Computed values

Task: estimate the r2SCAN meta-GGA result for SrMnN2 (space group P21/c) (at 600 K).
Answer: cubic anharmonic force as a percentage of the harmonic force at classical thermal displacements 26, percentage of the inverse lifetime of heat-carrying phonons due to four-phonon collisions 16 and percentage of lattice thermal conductivity from wave-like tunnelling 32

Q: What does r2SCAN+rVV10 give for TlInSiS4 (space group Pnma)?
A: The average electron effective mass is 0.94 m0.

Task: estimate the r2SCAN+rVV10 result for a-ZrO2-TiO2-La2O3 (molar ratio 52.9:41.3:5.8) (remark: a learned potential made the glass).
Answer: cv (harmonic, 500 K) 0.593 kJ/(kg K) and cv (harmonic, 600 K) 0.613 kJ/(kg K)

Q: What does the study of adsorption in HSE06+D4 (starting from r2SCAN's structures) give for the Rb4NiPtAs4 (100) surface (space group C2/m) (slab: large)?
A: The CO adsorption energy (HSE06+D4) is -0.64 eV.

Q: What does r2SCAN meta-GGA give for Ca6Pd5Ag (space group Cmmm)?
A: The lightness in the CIE L*a*b* color space is 86, the CIE 1976 a* coordinate is 3, the CIELAB b* (+ yellow, − blue) is 16 and the chroma C* is 16.

Task: estimate the HSE06 hybrid DFT result for GdAlCO (space group R-3m).
Answer: theoretical bandgap energy 0.77 eV

Q: What does HSE06 + SOC give for electron carriers in InNbO4 (indium niobate) (space group C2/m)?
A: The Seebeck coefficient α for a doping density of 1e+18/cm³ at 600 K is -773 uV/K, the Seebeck coefficient α for a doping density of 1e+19/cm³ at 600 K is -574 uV/K, the Seebeck coefficient α for a doping density of 1e+20/cm³ at 600 K is -376 uV/K and the Seebeck coefficient α for a doping density of 1e+21/cm³ at 600 K is -178 uV/K.

Q: What does a hybrid's calculation of manganese's light (HSE06 ΔSCF on r2SCAN+U's structure, scaled to measurement) give for Ca3In2Cl8 (space group C2/m)?
A: The emission energy Eem of Mn²⁺ is 1.952 eV.

Q: What does r2SCAN+U give for RbFe(SO4)2 (space group P-3) (300 K)?
A: The median speed of heat-carrying phonons is 2.5 km/s.

Q: What does r2SCAN meta-GGA give for Ce2RhSi3 (space group P6/mmm)?
A: The hull distance is 0.0 meV atom⁻¹, the cohesive energy of the solid is 5.52 eV per atom and the theoretical density is 6.31 g/cc.

Q: What does r2SCAN+rVV10 give for C4H6CuO5 (space group Pmn21)?
A: The average net Bader charge per Cu atom is 1.26 e, the average net Bader charge per H atom is 0.25 e, the average net Bader charge per C atom is 0.84 e and the average net Bader charge per O atom is -1.22 e.

Q: What does Boltzmann equation in PET-OMat, on a structure that the potential relaxed and DFT didn't give for FeGeO3F (space group Amm2) (temperature: 300, grain: 20)?
A: The direction-averaged κL for 20 nm grains at 300 K from the phonon BTE with an MLIP is 7.36 W m⁻¹ K⁻¹.

Q: What does r2SCAN+U+rVV10 give for Sr2FeO3Br (space group P4/nmm)?
A: The Pugh's ratio B/G is 1.43, the longitudinal elastic wave velocity (vl) is 4.65 km/s, the shear sound velocity is 2.79 km/s, the vm is 3.09 km/s, the Debye temperature is 360 K and the minimum lattice thermal conductivity κ_min is 0.87 W m⁻¹ K⁻¹.

Q: What does r2SCAN meta-GGA give for Sr2ScTaS6 (space group P21/c)?
A: The average electron effective mass is 0.46 m0.

Task: estimate the r2SCAN meta-GGA result for Sr3Zn4Ga2 (space group C2/m).
Answer: elastic modulus c11 78.6 GPa, elastic modulus c12 23.4 GPa, elastic modulus c13 19.6 GPa, elastic modulus c22 95.2 GPa, elastic modulus c23 28.4 GPa and elastic modulus c33 72.8 GPa

Task: estimate the HSE06 hybrid DFT result for spinel iron chromite.
Answer: spin moment of iron 3.33 μB and spin moment of chromium 2.47 μB